{"compound": "orthorhombic In3PSb2", "space_group": "No. 44", "method": "PET-OMAD-S (machine-learned potential)", "θD from elastic constants [K]": 207.4}
{"compound": "hcp Sc", "method": "PBEsol", "θD from elastic constants [K]": 380.3, "expt.": "Debye temperature 360 K (compiled low-temperature limit)"}